DFT results

At the r²SCAN level, Cu5Au4Zn (C2/m, No. 12) shows a PDOS(EF) of copper 3d orbitals per eV per atom of Cu of 0.099, a PDOS(EF) of gold 5d orbitals per eV per atom of Au of 0.096 and a PDOS(EF) of zinc 3d orbitals per eV per atom of Zn of 0.006.
According to optB88-vdW, CaYSe2 (P4/mmm, No. 123) has a volume of 24.8 Å^3/atom.
According to r²SCAN, Pd2Si (P-62m) has a plasma energy ħω_p of 4.45 eV, a Fermi-surface rms average of vF of 7.44 ×10⁵ m/s, a figure of merit ρ0λ of 18.9 ×10⁻¹⁶ Ω m², a lowest free-carrier plasma energy of 4.19 eV, a largest intraband plasma frequency of 4.93 eV and a ρλ along the most favorable axis of 14.7 ×10⁻¹⁶ Ω m². In experiments on Pd2Si (P-62m), the plasma energy is 2.8 eV (Drude fit to optical constants).
At the PBE0 level, the Ge_{Ga}–Ge_{Ga} center in monoclinic gallia shows an E_bind (positive = bound) for Ge_{Ga}[+] + Ge_{Ga}[+] → (Ge_{Ga}–Ge_{Ga})[2+] of -0.34 eV.
According to r²SCAN, PmGdV2O8 (I-4m2, No. 119) has an E_f of -3.26 eV atom⁻¹.
At the r²SCAN level, Sr2Ag4ZnIn3 (P-4m2, No. 115) shows a PDOS(EF) of strontium 4d orbitals per eV per atom of Sr of 0.72, a PDOS(EF) of silver 4d orbitals per eV per atom of Ag of 0.065, a PDOS(EF) of zinc 3d orbitals per eV per atom of Zn of 0.006, a PDOS(EF) of indium 5s orbitals per eV per atom of In of 0.051 and a PDOS(EF) of indium 5p orbitals per eV per atom of In of 0.91.
At the r2SCAN with HSE06 band edges level, the point defect P_{i} in Ca3Ga2P4 (C2/c, No. 15) (remark: further charges may be stable) shows a zero-phonon line energy E_ZPL for capture of an electron by the defect with charge +1 of 1.21 eV, a Franck–Condon relaxation energy on electron trapping by the +1 charge state of 0.72 eV, a photoluminescence peak energy for radiative recombination of a conduction-band electron with the defect in charge state +1 of 0.49 eV and a photoluminescence linewidth at 300 K for recombination of a conduction-band electron with the defect in charge state +1 of 0.47 eV.
According to HSE06 + spin-orbit coupling, n-type conduction in ZrSnTe (P4/nmm, No. 129) has a S at carrier concentration 1e+18 cm⁻³ and T = 900 K of 23 μV/K, a S at carrier concentration 1e+19 cm⁻³ and T = 900 K of 22 μV/K and a S at carrier concentration 1e+20 cm⁻³ and T = 900 K of 16 μV/K.
According to r²SCAN, LaNiRhIn2 (P4/nmm) (remark: metallic, and in good metals electrons carry most of the heat) has a K/G of 4.68, a speed of longitudinal sound waves of 3.86 km/s, a shear-wave speed cs of 1.58 km/s, a mean acoustic wave velocity of 1.78 km/s, a Debye temperature of 192 K and a minimal lattice thermal conductivity (k_min) of 0.51 W/mK.
According to r²SCAN, the (11-20) surface of CaAgF3 (R3c) (5.9 Å film) has a surface ionization potential of 6.04 eV.
According to AM05+U, MgLu3Y2 (P4/mmm, No. 123) (lattice parameters set to MgLa3Y2 values) has a mean density of states in a window of roughly ±0.2 eV centred on EF of 1.606 states/eV per atom.
According to SCAN, W3ReO12 (I4mm, No. 107) (remark: doubtful: it includes the strain energy of another functional's geometry) has an E_f of -2.08 eV atom⁻¹.
At the HSE06 level, CsPbCo2Cl8 (R-3, No. 148) shows a theoretical direct gap Eg^dir of 0.18 eV.
At the PBEsol level, CsRbO2 (Imm2) shows a softest optical mode frequency at q = 0 (negative if unstable) of 78.86 cm⁻¹, a relative permittivity εr (electronic contribution, averaged over directions) of 3.039 and a zero-frequency electronic refractive index (directional average) of 1.743.
At the r²SCAN level, Lu6Th2V5Re3B32 (Pm) shows a net magnetic moment μ of 0.00 μB per atom.
At the r2SCAN+rVV10 level, Mo(110)/HfO2(−111) (baddeleyite type) (remark: this method failed a lab check: a work of adhesion's change between two substrates) shows a separation work of 1.77 J/m^2, a min(W_sep, 2γ_metal) of 1.77 J/m^2 and a contact angle (CA) of 118 deg.
At the r²SCAN level, Sr2Au3Al6 (P-62m) shows a volume of 21.4 Å^3/atom.
According to PBEsol, Ta2RhNi8 (C2/m, No. 12) has a volume of 11.8 Å^3/atom.
At the PBEsol level, Ba2Au3 (R-3m, No. 166) shows a volume of 30.4 Å^3/atom.
According to r2SCAN+rVV10, a film of TaTe2(20-1) (C2/m) on GaS(0001) (P63/mmc) (remark: this method failed a lab check: work of separation) has an ideal work of separation (W_sep) of 0.284 J/m^2.
According to r²SCAN, La2PdCuGe4 (Amm2) has an EFG Vzz (Pd) of 1.59 ×10²¹ V/m², an EFG asymmetry (Pd) of 0.52, an absolute value of eQV_zz/h at the palladium nucleus of 25.4 MHz, a highest Pd NQR frequency of 7.27 MHz, an EFG Vzz (Cu) of -0.65 ×10²¹ V/m² and an EFG asymmetry (Cu) of 0.42.
According to r²SCAN, Mg6ScS8 (Fm-3m, No. 225) has a density of electronic states at εF of 0.43 per eV per atom.
At the r²SCAN level, Ca2Ni3CuSb4 (P-4m2, No. 115) shows a PDOS(EF) of calcium 3d orbitals per eV per atom of Ca of 0.21, a PDOS(EF) of nickel 3d orbitals per eV per atom of Ni of 0.54, a PDOS(EF) of copper 3d orbitals per eV per atom of Cu of 0.12, a PDOS(EF) of antimony 5s orbitals per eV per atom of Sb of 0.045 and a PDOS(EF) of antimony 5p orbitals per eV per atom of Sb of 0.37.
According to r2SCAN+rVV10, Ca3TeS2 (P-3m1, No. 164) has a shear modulus of 37.4 GPa, an elastic modulus (E) of 91.2 GPa, a Poisson's ratio of 0.22, a D_calc of 3.37 g/cm³, a K of 54.4 GPa and an A^U of 0.32.
At the r2SCAN+U level, BaMgVF6 (P-31c, No. 163) shows a frequency of the highest phonon mode of 525 cm⁻¹, an average phonon frequency of 260 cm⁻¹, a ΘD from the first moment of the phonon DOS of 498 K, a widest phononic band gap of 25 cm⁻¹, a vibrational zero-point energy of 48.3 meV/atom and a heat capacity per unit mass at constant volume and 298 K of 0.589 J/(g K).
At the r²SCAN level, Zr2Mn4Ga3C3 (C2/c) shows a net magnetic moment μ of 0.00 μB per atom.
According to r2SCAN+rVV10, La2Th3 (I4/mmm, No. 139) has an E_f of 0.04 eV atom⁻¹.
At the r²SCAN level, SrScHfPt2 (I-4m2, No. 119) shows a mean imaginary part of the interband dielectric function from 800 to 2500 nm of 27.
According to HSE06, SrFe2O6 (P-31m, No. 162) (remark: not the ground state) has a net magnetic moment μ of 0.67 μB per atom.
At the r2SCAN+rVV10 with HSE06 band edges level, Ge on Te's site in Y4GeTe4 (C2/m) (site 4i at 0.19 0 0.8) (remark: further charges may be stable) shows a number of unpaired electrons in the -1 charge state of 1.
According to r²SCAN, a random solid solution of Pd0.233Zn0.767Cu (Pm-3m, No. 221) (remark: The cell didn't keep the structure that is given, since its atoms lie 0.36 Å (rms) from their sites and it was strained by 11%, so its values are those of a distorted form) has a mixing energy of -46.8 meV/atom, a regular-solution interaction parameter of -0.523 eV per shared site, a D_calc of 9.11 g/cm³ and an excess volume relative to Vegard's law of 1.9 %.
According to r2SCAN+rVV10, AuSbSe (Pca21) has an E_f of -0.14 eV atom⁻¹.